Calculated properties

tetragonal yttrium orthovanadate (YVO4) (I4_1/amd, tetragonal) by PBEsol -> lowest optical-branch frequency at the BZ center (negative for an imaginary mode) 87.86 1/cm, average lattice thermal conductivity at 300 K 8.580 W/m-K, κ_lat ⊥ c at 300 K 7.553 W/m-K, lattice thermal conductivity parallel to c (300 K) 10.63 W/m-K, directionally averaged lattice thermal conductivity at 300 K without isotope scattering 8.588 W/m-K [experimental value: thermal conductivity = 9.5 W/(m K) (single crystal, along c, undoped, approximate literature average), thermal conductivity = 8.9 W/(m K) (in the basal plane, 295 K, quasi-one-dimensional flash method)]
tetragonal Sc2Co intermetallic (I4/mcm, tetragonal), same cell size and shape as Nb2Co by PET-OMat-S (machine-learned potential) -> lowest optical-branch frequency at the BZ center (negative for an imaginary mode) -27.14 1/cm
tetragonal Hf2ZrC2N (I4mm, tetragonal) by PET-OMAD-S (machine-learned potential) -> lowest optical-branch frequency at the BZ center (negative for an imaginary mode) 125.7 1/cm
GaAlB2P4 (Amm2), -1% biaxial strain in the (001) plane by HSE06 -> lowest optical-branch frequency at the BZ center (negative for an imaginary mode) 110.6 1/cm
monoclinic barium aluminate (BaAl2O4) (C2, monoclinic) by PBEsol -> lowest optical-branch frequency at the BZ center (negative for an imaginary mode) 42.70 1/cm, orientationally averaged electronic relative permittivity ε_r,∞ 3.073, orientationally averaged refractive index in the long-wavelength limit 1.753 [experimental value: BaAl2O4 (P63): refractive index = 1.683 (at 589 nm)]
hexagonal scandium nitride (Sc2N) (P6_3mc, hexagonal) by MACE-MPA-0 (machine-learned potential) -> lowest optical-branch frequency at the BZ center (negative for an imaginary mode) 66.21 1/cm
Ag3TiRh4 (P4/mmm) by PBEsol -> lowest optical-branch frequency at the BZ center (negative for an imaginary mode) 97.73 1/cm
rhombohedral AuSiAs (R3m, rhombohedral), under uniaxial strain of +1.5% in the [11-20] direction by r2SCAN -> lowest optical-branch frequency at the BZ center (negative for an imaginary mode) 85.01 1/cm, orientationally averaged electronic relative permittivity ε_r,∞ 11.09, orientationally averaged refractive index in the long-wavelength limit 3.331
C38-type manganese aluminum germanide by r2SCAN -> lowest optical-branch frequency at the BZ center (negative for an imaginary mode) 122.8 1/cm
SrBePH (P3m1), on the lattice of CaBePH by PBEsol -> lowest optical-branch frequency at the BZ center (negative for an imaginary mode) 236.3 1/cm
Lu2AsBi (R-3m), +2.4% biaxial strain in the (0001) plane, other dimensions held by r2SCAN -> lowest optical-branch frequency at the BZ center (negative for an imaginary mode) 76.35 1/cm
rhombohedral InAl3PSb3 (R3m, rhombohedral), -3% strain along the [11-20] axis, no transverse cell relaxation by PBEsol -> lowest optical-branch frequency at the BZ center (negative for an imaginary mode) 36.84 1/cm
tetragonal lanthanum cobalt palladium phosphide (LaCoPdP2) (P4/nmm, tetragonal) by PET-OMat-S (machine-learned potential) -> lowest optical-branch frequency at the BZ center (negative for an imaginary mode) 88.56 1/cm
cubic Ag7Al intermetallic (Fm-3m, cubic) by SG4 -> lowest optical-branch frequency at the BZ center (negative for an imaginary mode) 54.49 1/cm
MgCdSn2P4 (I-4) by r²SCAN+D3(BJ)-ATM -> lowest optical-branch frequency at the BZ center (negative for an imaginary mode) 71.44 1/cm, orientationally averaged electronic relative permittivity ε_r,∞ 9.154, orientationally averaged refractive index in the long-wavelength limit 3.026
tetragonal MgIn3 intermetallic (I4/mmm, tetragonal) by AM05 -> lowest optical-branch frequency at the BZ center (negative for an imaginary mode) 72.86 1/cm
tetragonal indium gallium aluminum arsenide (InGa2AlAs4) (P-42m, tetragonal) by HSE06 -> lowest optical-branch frequency at the BZ center (negative for an imaginary mode) 66.92 1/cm
tetragonal CaNiSn3 intermetallic (I4mm, tetragonal) by MACE-MPA-0 (machine-learned potential) -> lowest optical-branch frequency at the BZ center (negative for an imaginary mode) 49.21 1/cm
kesterite-type Cu2ZnGeTe4, (001) plane strained biaxially by -1.5%, remaining dimensions unchanged by r2SCAN -> lowest optical-branch frequency at the BZ center (negative for an imaginary mode) 54.27 1/cm
cubic sodium gallium hydride (NaGaH4) (F-43m, cubic) by r2SCAN -> lowest optical-branch frequency at the BZ center (negative for an imaginary mode) -413.7 1/cm, orientationally averaged electronic relative permittivity ε_r,∞ 2.934, orientationally averaged refractive index in the long-wavelength limit 1.713, Δn (n_e − n_o) 0.000
Sc3Zn2Al (P-3m1) by r2SCAN -> lowest optical-branch frequency at the BZ center (negative for an imaginary mode) 89.55 1/cm
cubic zinc titanium oxide (Zn6TiO8) (Fm-3m, cubic), under uniaxial strain of -0.75% in the [111] direction by r2SCAN -> lowest optical-branch frequency at the BZ center (negative for an imaginary mode) 64.06 1/cm, orientationally averaged electronic relative permittivity ε_r,∞ 4.704, orientationally averaged refractive index in the long-wavelength limit 2.169, Δn (n_e − n_o) -0.008
trigonal Ti3Ru3C2N4 (P3m1, trigonal) by MACE-MPA-0 (machine-learned potential) -> lowest optical-branch frequency at the BZ center (negative for an imaginary mode) -86.35 1/cm
monoclinic HgScOSe (C2/m, monoclinic) by PBEsol -> lowest optical-branch frequency at the BZ center (negative for an imaginary mode) 14.78 1/cm, orientationally averaged electronic relative permittivity ε_r,∞ 10.14, orientationally averaged refractive index in the long-wavelength limit 3.184